DFT results

Compound; Symmetry; System; Method; Remark; Result; observed
BeCd4Se5; No. 82; p-type transport; HSE06+SOC; -; "Seebeck coefficient at 600 K (doping 1e+18 per cm³) 612 μV/K; Seebeck coefficient at 600 K (doping 1e+19 per cm³) 415 μV/K; Seebeck coefficient at 600 K (doping 1e+20 per cm³) 226 μV/K; Seebeck coefficient at 600 K (doping 1e+21 per cm³) 87 μV/K"; -
As2Ca2Ni; No. 36; -; r²SCAN; -; net magnetic moment 0.00 μB per atom; -
BeP4Si2Zn; No. 82; Si vacancy (V_Si), site 2b at 0 0 0.5, in the growth that favours it most; r2SCAN with HSE06 band edges; further charges may be stable; "formation energy with Fermi level at valence band top (charge +2) 1.37 eV; formation energy with Fermi level at valence band top (charge +1) 1.80 eV; formation energy with Fermi level at valence band top (charge 0) 2.48 eV; formation energy with Fermi level at valence band top (charge -1) 4.77 eV; formation energy with Fermi level at valence band top (charge -2) 6.43 eV; formation energy with Fermi level at valence band top (charge -3) 8.30 eV"; -
bcc Ta(110) deposited on trigonal CdAs2O6(10-12); -; -; r2SCAN+rVV10 with HSE06 band edges; this method failed a lab check: a barrier's change between two metals on one substrate; "electron barrier 0.367 eV; hole barrier 3.85 eV"; -
Li2Mg2W2O9; P-3c1; temperature: 300; Boltzmann equation in PET-MAD, on a structure that the potential relaxed and DFT didn't; -; "mean lattice thermal conductivity at 300 K by the Boltzmann equation in a learned potential 2.96 W/(m K); lattice thermal conductivity in its best direction at 300 K by the Boltzmann equation in a learned potential 3.22 W/(m K); lattice thermal conductivity in its worst direction at 300 K by the Boltzmann equation in a learned potential 2.44 W/(m K); ratio of the best direction's lattice thermal conductivity to the worst's at 300 K by the Boltzmann equation in a learned potential 1.32; mean lattice thermal conductivity with one isotope of each element at 300 K by the Boltzmann equation in a learned potential 3.02 W/(m K); mean width of the phonons, as a share of their frequency, at 300 K by the Boltzmann equation in a learned potential 3.35 %"; -
wolframite InNbO4(110) covered by hexagonal TaB2(10-11); -; -; r2SCAN+rVV10; this method failed a lab check: work of separation; work of separation 1.50 J/m²; -
PoSc; No. 194; -; r²SCAN; -; volume 28.3 Å³ per atom; volume = 26.50 Å³/atom (diffraction)
As3Ca2CsMg2; No. 47; -; PET-MAD-S 1.6 (machine-learned potential); -; volume 31.5 Å³ per atom; -
CuSScSe2Sr; No. 63; S vacancy (V_S); r2SCAN with HSE06 band edges; further charges may be stable; "transition level above valence band (+2/0) 0.63 eV; transition level below conduction band (+2/0) 0.98 eV"; -
La11O24Y5; No. 5; -; r²SCAN; -; "energy above hull 26 meV/atom; cohesive energy 7.02 eV/atom; density 5.66 g/cm³"; -
PdPt9Ti2; No. 123; -; r²SCAN; -; "absorption of a small sphere in water (400 to 700 nm) 8.6 μm²/μm³; absorption of a small sphere in water (700 to 1350 nm) 2.9 μm²/μm³"; -
Pt4Sc3; No. 148; -; r²SCAN; -; mean interband ε2 from 800 to 2500 nm 52; -
C4H7LiO6; No. 14; -; r2SCAN+rVV10; -; "elastic constant (C11) 51.5 GPa; elastic constant (C12) 5.2 GPa; elastic constant (C13) 27.4 GPa; elastic constant (C22) 28.2 GPa; elastic constant (C23) 3.5 GPa; elastic constant (C33) 60.7 GPa"; -
GeSi4Sn3; No. 25; at 0.5 GPa; PET-OMAD-S (machine-learned potential); -; volume 25.0 Å³ per atom; -
S2SbSr4; No. 63; -; r2SCAN+rVV10; -; net magnetic moment 0.00 μB per atom; -
AuLa2OP2; No. 12; n-type conduction; r2SCAN+SOC; The undoped crystal's own electrons and holes change the coefficient by 10 μV/K or more up to 10¹⁹ per cm³ at 300 K, up to 10²⁰ at 600 K and up to 10²⁰ at 900 K, and the second set's often at heavier doping and lower temperature too. Those values hang on the gap, and on giving electrons and holes the same relaxation time. r2SCAN usually makes a gap too narrow. HSE06 gives these bands a gap of 0.18 eV; "highest power factor over relaxation time (300 K) 13 ×10¹⁰ W/(m K² s); highest power factor over relaxation time (600 K) 26 ×10¹⁰ W/(m K² s); highest power factor over relaxation time (900 K) 31 ×10¹⁰ W/(m K² s)"; -